compound & symmetry & case & functional & remark & result & lab value \\
\hline
Rb2Hg3S4 & Ibam & S on Hg's site, site 8g at 0 0.34 0.25 & r²SCAN+rVV10 with HSE06 band edges & further charges may be stable; From another starting structure this defect rearranged the whole cell, so a lower form exists, its energies are upper limits, and its levels may be wrong & unpaired-electron count n$_{unp}$ at a net charge of +2 0.00; unpaired-electron count n$_{unp}$ at a net charge of +1 1; unpaired-electron count n$_{unp}$ at a net charge of 0 0.00 & - \\
Sr2NH & P-3m1 & - & HISS+SOC & - & lowest optical-branch frequency at the BZ center (negative for an imaginary mode) 113.8 cm⁻¹ & - \\
Na5InO4 & Pbca & - & r2SCAN meta-GGA & - & ⟨q$_{Bader}$⟩(Na) 0.85 e; ⟨q$_{Bader}$⟩(In) 1.65 e; ⟨q$_{Bader}$⟩(O) -1.47 e & - \\
Mg$_{2}$In$_{5}$ & No. 139 & - & r2SCAN meta-GGA & - & In-5s N(E$_{F}$) per eV per In atom 0.060; In-5p N(E$_{F}$) per eV per In atom 0.29 & - \\
tetragonal TaO$_{2}$(101) on top of rhombohedral Sb(0001) & - & - & r²SCAN+rVV10 & - & shortest interatomic distance across the interface 2.83 Å & - \\
CdBe$_{4}$S$_{2}$Se$_{3}$ & No. 44 & ε = +3% along [010], all other strain components zero & r2SCAN meta-GGA & - & avg. NN distance r$_{NN}$ 2.247 Å; distance from cadmium to the closest atom in its first coordination shell 2.615 Å; maximum first-shell Cd–neighbour separation r$_{max}$ 2.622 Å & - \\
Y$_{3}$Pt$_{7}$Si$_{4}$ & No. 12 & - & r2SCAN meta-GGA & - & unscreened Drude plasma energy 2.90 eV; lowest unscreened intraband plasma energy over electric-field directions 2.36 eV; lowest-energy plasmon 17.48 eV; solar absorptance of an opaque sample 48 %; visible light transmittance of a 10 nm film 28 %; energy width ΔE of the hyperbolic window 0.00 eV & - \\
Hf$_{3}$CS$_{3}$ & No. 11 & - & r2SCAN meta-GGA & metallic, and in good metals electrons carry most of the heat & ratio of bulk to shear moduli (K/G) 1.32; longitudinal sound velocity v$_{L}$ 4.78 km/s; transverse sound velocity 2.93 km/s; Debye sound velocity v$_{D}$ 3.23 km/s; Debye temperature (Θ$_{D}$) 370 K; minimum lattice thermal conductivity κ$_{min}$ 0.87 W/(m·K) & - \\
LiCuMn3Se4 & P-43m & - & HSE06 hybrid DFT & - & calculated E$_{g}$ (direct) 3.08 eV & - \\
InSiO$_{3}$ & No. 162 & - & r2SCAN meta-GGA & - & highest polar longitudinal optical phonon frequency 921 cm⁻¹ & - \\
Nb$_{2}$TeO$_{8}$ & No. 12 & - & r2SCAN meta-GGA & - & EFG tensor eigenvalue V$_{zz}$ for Nb 4.28 ×10²¹ V/m²; asymmetry parameter η of the Nb EFG tensor 0.65; magnitude of the Nb quadrupole coupling constant 33.1 MHz; highest Nb NQR frequency 5.33 MHz; EFG tensor eigenvalue V$_{zz}$ for Te -5.73 ×10²¹ V/m²; asymmetry parameter η of the Te EFG tensor 0.50 & - \\
Cu2MgO3 & Pmmn & compare: mixture & DFT (PBEsol) & - & band gap calculated with the PBEsol functional 0.32 eV & band gap = 1.0 eV \\
(1 1 0)-oriented Cu$_{2}$PtGa surface & No. 123 & - & r2SCAN meta-GGA & - & electron work function 4.90 eV & - \\
Ta$_{2}$Ni$_{3}$B$_{2}$ & No. 65 & - & r2SCAN meta-GGA & - & density of states at the Fermi level 0.43 per eV per atom & - \\
Sr$_{2}$AsN$_{3}$ & No. 36 & non-spin-polarized & r2SCAN meta-GGA & - & ΔH$_{f}$ -0.63 eV/atom & - \\
CaLa$_{2}$ZrO$_{6}$ & No. 148 & - & r2SCAN meta-GGA & - & mean Bader basin volume V$_{Bader}$ of Ca 11.2 Å³; mean Bader basin volume V$_{Bader}$ of La 19.6 Å³; mean Bader basin volume V$_{Bader}$ of Zr 9.8 Å³; mean Bader basin volume V$_{Bader}$ of O 14.7 Å³ & - \\